{"compound": "ScMg2Zn6", "space_group": "P6/mmm", "method": "r2SCAN", "energy above hull [meV/atom]": 60, "cohesive energy [eV/atom]": 2.00, "states at Fermi level [per eV per atom]": 0.48, "unenhanced Sommerfeld coefficient [mJ/(mol K²)]": 10.26, "density [g/cm³]": 5.37}
{"compound": "Zn7Ag2Ca3", "space_group": "R-3m", "method": "r2SCAN", "energy above hull [meV/atom]": 17, "cohesive energy [eV/atom]": 2.12, "states at Fermi level [per eV per atom]": 0.42, "unenhanced Sommerfeld coefficient [mJ/(mol K²)]": 11.9, "density [g/cm³]": 5.80}
{"compound": "AlGa3N4", "space_group": "P-43m", "method": "r2SCAN", "vibrational entropy (50 K) [J/(mol K)]": 4.0, "vibrational entropy (100 K) [J/(mol K)]": 21.6, "vibrational entropy (200 K) [J/(mol K)]": 68.8, "vibrational entropy (298 K) [J/(mol K)]": 115.2, "vibrational entropy (600 K) [J/(mol K)]": 226.4, "vibrational entropy (1000 K) [J/(mol K)]": 321.6}
{"compound": "AgPd6Mg2", "space_group": "P42/mnm", "method": "r2SCAN", "energy above hull [meV/atom]": 12, "cohesive energy [eV/atom]": 3.85, "states at Fermi level [per eV per atom]": 0.38, "unenhanced Sommerfeld coefficient [mJ/(mol K²)]": 8.19, "density [g/cm³]": 9.50}
{"compound": "Al2GaScS6", "space_group": "C2/c", "method": "r2SCAN", "isochoric heat capacity (50 K) [J/(mol K)]": 48, "isochoric heat capacity (100 K) [J/(mol K)]": 114, "isochoric heat capacity (200 K) [J/(mol K)]": 189, "isochoric heat capacity (298 K) [J/(mol K)]": 217, "isochoric heat capacity (600 K) [J/(mol K)]": 241, "isochoric heat capacity (1000 K) [J/(mol K)]": 246}
{"compound": "Al9Ca5", "space_group": "R-3m", "method": "ab initio molecular dynamics (r2SCAN+rVV10, at a learned potential's melting point)", "heat of fusion by ab initio dynamics [kJ/mol]": 321, "change of volume on melting [%]": 10.9, "volume of the crystal at the calculated melting point, by ab initio dynamics [Å³ per atom]": 24.05, "density of the melt at the calculated melting point, by ab initio dynamics [g/cm³]": 1.97, "mean diffusion coefficient of the melt's atoms at the calculated melting point, by ab initio dynamics [10⁻⁵ cm²/s]": 2.4, "density of states at the Fermi level of the melt at the calculated melting point, by ab initio dynamics [per eV and atom]": 0.52}
{"compound": "Mn8Si", "space_group": "Fmm2", "method": "r2SCAN", "energy above hull [meV/atom]": 52, "cohesive energy [eV/atom]": 3.46, "states at Fermi level [per eV per atom]": 0.65, "unenhanced Sommerfeld coefficient [mJ/(mol K²)]": 13.77, "density [g/cm³]": 6.39}
{"compound": "trigonal barium disilicide (BaSi2)", "system": "external pressure of 1 GPa", "experimental value": "BaSi2 (Pnma) at ambient pressure: linear thermal expansion coefficient = 8.2 10⁻⁶/K (293 to 923 K)", "method": "PBEsol", "lowest optical phonon at the zone centre (negative if imaginary) [cm⁻¹]": 149.0, "mean linear thermal expansion coefficient at 300 K [10⁻⁶/K]": 9.636, "thermal expansion coefficient across the c axis at 300 K [10⁻⁶/K]": 11.55, "thermal expansion coefficient along the c axis at 300 K [10⁻⁶/K]": 5.806, "mean Grüneisen parameter at 300 K": 1.117, "heat capacity at constant pressure at 300 K [J/(mol K)]": 69.36}
{"compound": "Zn3CoTi4", "space_group": "P4/mmm", "method": "PBEsol+DMFT", "electronic heat capacity coefficient γ [mJ/(mol K²)]": 16.056}
{"compound": "Cs2RbFeC6N6", "space_group": "P21/c", "method": "r2SCAN", "isochoric heat capacity (50 K) [J/(mol K)]": 120, "isochoric heat capacity (100 K) [J/(mol K)]": 184, "isochoric heat capacity (200 K) [J/(mol K)]": 262, "isochoric heat capacity (298 K) [J/(mol K)]": 301, "isochoric heat capacity (600 K) [J/(mol K)]": 342, "isochoric heat capacity (1000 K) [J/(mol K)]": 368}
{"compound": "triclinic potassium gadolinium molybdate (KGdMo2O8)", "method": "r2SCAN", "isochoric heat capacity (50 K) [J/(mol K)]": 52, "isochoric heat capacity (100 K) [J/(mol K)]": 118, "isochoric heat capacity (200 K) [J/(mol K)]": 191, "isochoric heat capacity (298 K) [J/(mol K)]": 228, "isochoric heat capacity (600 K) [J/(mol K)]": 274, "isochoric heat capacity (1000 K) [J/(mol K)]": 289}
{"compound": "ZnCuTi4", "space_group": "P4/mmm", "method": "PBEsol+DMFT", "electronic heat capacity coefficient γ [mJ/(mol K²)]": 13.536}
{"compound": "AuRh5Zr6", "space_group": "Immm", "method": "r2SCAN", "energy above hull [meV/atom]": 101, "cohesive energy [eV/atom]": 6.12, "states at Fermi level [per eV per atom]": 0.91, "unenhanced Sommerfeld coefficient [mJ/(mol K²)]": 25.7, "density [g/cm³]": 9.61, "formation energy with spin-orbit coupling [eV/atom]": -0.733}
{"compound": "CoUS3", "space_group": "Pnma", "method": "r2SCAN", "energy above hull [meV/atom]": 20, "cohesive energy [eV/atom]": 5.09, "states at Fermi level [per eV per atom]": 0.28, "unenhanced Sommerfeld coefficient [mJ/(mol K²)]": 3.25, "density [g/cm³]": 7.24, "formation energy with spin-orbit coupling [eV/atom]": -1.280}
{"compound": "Ti2Cu3", "space_group": "I4/mmm", "method": "PBEsol+DMFT", "electronic heat capacity coefficient γ [mJ/(mol K²)]": 19.720}
{"compound": "Co5Ti3", "space_group": "Cmmm", "method": "r2SCAN", "energy above hull [meV/atom]": 28, "cohesive energy [eV/atom]": 4.99, "states at Fermi level [per eV per atom]": 0.45, "unenhanced Sommerfeld coefficient [mJ/(mol K²)]": 8.48, "density [g/cm³]": 7.23}
{"compound": "Ta2Ru4ZnSn", "space_group": "P4/mmm", "system": "element: Sn", "method": "r2SCAN, harmonic, at constant volume", "harmonic heat capacity at 298 K by r2SCAN [J/(mol K)]": 187.2}
{"compound": "Au5SbS4", "space_group": "P-1", "method": "PET-MAD, harmonic, on a structure that the potential relaxed and DFT didn't", "ratio of the lowest phonon gap's upper edge to its lower (1 if there is no gap) by a learned potential": 2.02, "zero-point energy by a learned potential [meV per atom]": 29.8, "vibrational entropy at 298 K by a learned potential [J/(mol K)]": 416}
{"compound": "PtCoNd2O6", "space_group": "P21/c", "method": "r2SCAN+U", "isochoric heat capacity (50 K) [J/(mol K)]": 35, "isochoric heat capacity (100 K) [J/(mol K)]": 89, "isochoric heat capacity (200 K) [J/(mol K)]": 163, "isochoric heat capacity (298 K) [J/(mol K)]": 200, "isochoric heat capacity (600 K) [J/(mol K)]": 235, "isochoric heat capacity (1000 K) [J/(mol K)]": 244}
{"compound": "BiInCoLa2", "space_group": "P4/mmm", "method": "r2SCAN+rVV10", "energy above hull [meV/atom]": 157, "cohesive energy [eV/atom]": 4.36, "states at Fermi level [per eV per atom]": 0.46, "unenhanced Sommerfeld coefficient [mJ/(mol K²)]": 5.45, "density [g/cm³]": 8.10, "formation energy with spin-orbit coupling [eV/atom]": -0.623}
{"compound": "Ta52Mo38Ni10 glass", "method": "r2SCAN", "remark": "a learned potential made the glass; some cells are partly ordered", "states at Fermi level [per eV per atom]": 0.84, "bare Sommerfeld coefficient [×10⁻⁴ k_B/K per atom]": 2.4}
{"compound": "ZnZr2Si", "space_group": "P21/m", "method": "r2SCAN", "energy above hull [meV/atom]": 38, "cohesive energy [eV/atom]": 5.06, "states at Fermi level [per eV per atom]": 0.60, "unenhanced Sommerfeld coefficient [mJ/(mol K²)]": 5.60, "density [g/cm³]": 6.22}
{"compound": "Be2(AsO4)(OH)·2H2O", "space_group": "P21/c", "method": "r2SCAN+rVV10", "isochoric heat capacity (50 K) [J/(mol K)]": 26, "isochoric heat capacity (100 K) [J/(mol K)]": 68, "isochoric heat capacity (200 K) [J/(mol K)]": 136, "isochoric heat capacity (298 K) [J/(mol K)]": 189, "isochoric heat capacity (600 K) [J/(mol K)]": 274, "isochoric heat capacity (1000 K) [J/(mol K)]": 315}
{"compound": "SnCoMg2", "space_group": "P63/mmc", "system": "+1% strain applied along the [11-20] axis", "method": "PBEsol+DMFT", "electronic heat capacity coefficient γ [mJ/(mol K²)]": 7.852}
{"compound": "Eu2O(OH)2", "space_group": "P-3m1", "method": "r2SCAN+rVV10", "energy above hull [meV/atom]": 98, "cohesive energy [eV/atom]": 4.81, "states at Fermi level [per eV per atom]": 0.17, "unenhanced Sommerfeld coefficient [mJ/(mol K²)]": 2.73, "density [g/cm³]": 6.25}
{"compound": "PdMg2Ca8", "space_group": "C2/m", "method": "r2SCAN", "energy above hull [meV/atom]": 56, "cohesive energy [eV/atom]": 2.33, "states at Fermi level [per eV per atom]": 1.00, "unenhanced Sommerfeld coefficient [mJ/(mol K²)]": 25.9, "density [g/cm³]": 2.08}
{"compound": "AgYP2", "space_group": "P4/nmm", "method": "r2SCAN", "energy above hull [meV/atom]": 135, "cohesive energy [eV/atom]": 4.26, "states at Fermi level [per eV per atom]": 0.21, "unenhanced Sommerfeld coefficient [mJ/(mol K²)]": 1.96, "density [g/cm³]": 5.71}
{"compound": "ReTaSi", "space_group": "P-62m", "experimental value": "ReTaSi (Ima2): Sommerfeld coefficient = 5.37 mJ/(mol K²) (below 15 K, from the heat capacity, on a polycrystal)", "method": "r2SCAN", "energy above hull [meV/atom]": 22, "cohesive energy [eV/atom]": 7.25, "states at Fermi level [per eV per atom]": 0.73, "unenhanced Sommerfeld coefficient [mJ/(mol K²)]": 5.16, "density [g/cm³]": 14.84, "formation energy with spin-orbit coupling [eV/atom]": -0.510}
{"compound": "Al2Mg3N4", "space_group": "C2/c", "method": "r2SCAN", "isochoric heat capacity (50 K) [J/(mol K)]": 9.0, "isochoric heat capacity (100 K) [J/(mol K)]": 42.3, "isochoric heat capacity (200 K) [J/(mol K)]": 111.6, "isochoric heat capacity (298 K) [J/(mol K)]": 154.8, "isochoric heat capacity (600 K) [J/(mol K)]": 202.5, "isochoric heat capacity (1000 K) [J/(mol K)]": 216.0}
{"compound": "delafossite RhCuO2", "space_group": "R-3m", "method": "r2SCAN, harmonic, at constant volume", "harmonic heat capacity at 298 K by r2SCAN [J/(mol K)]": 74.4}
{"compound": "InCu4Sc", "space_group": "F-43m", "method": "r2SCAN", "vibrational entropy (50 K) [J/(mol K)]": 16.8, "vibrational entropy (100 K) [J/(mol K)]": 65.4, "vibrational entropy (200 K) [J/(mol K)]": 147.0, "vibrational entropy (298 K) [J/(mol K)]": 202.2, "vibrational entropy (600 K) [J/(mol K)]": 303.6, "vibrational entropy (1000 K) [J/(mol K)]": 379.2}
{"compound": "InScN2", "space_group": "R-3m", "method": "PET-OMAD-S (machine-learned potential)", "lowest optical phonon at the zone centre (negative if imaginary) [cm⁻¹]": 102.8, "mean linear thermal expansion coefficient at 300 K [10⁻⁶/K]": 9.952, "thermal expansion coefficient across the c axis at 300 K [10⁻⁶/K]": 10.61, "thermal expansion coefficient along the c axis at 300 K [10⁻⁶/K]": 8.636, "mean Grüneisen parameter at 300 K": 1.950, "heat capacity at constant pressure at 300 K [J/(mol K)]": 81.96}